The first ionization potential is 6.37 eV for Es, 8.96 eV for platinum, 6.63 eV for zirconium and 5.69 eV for strontium.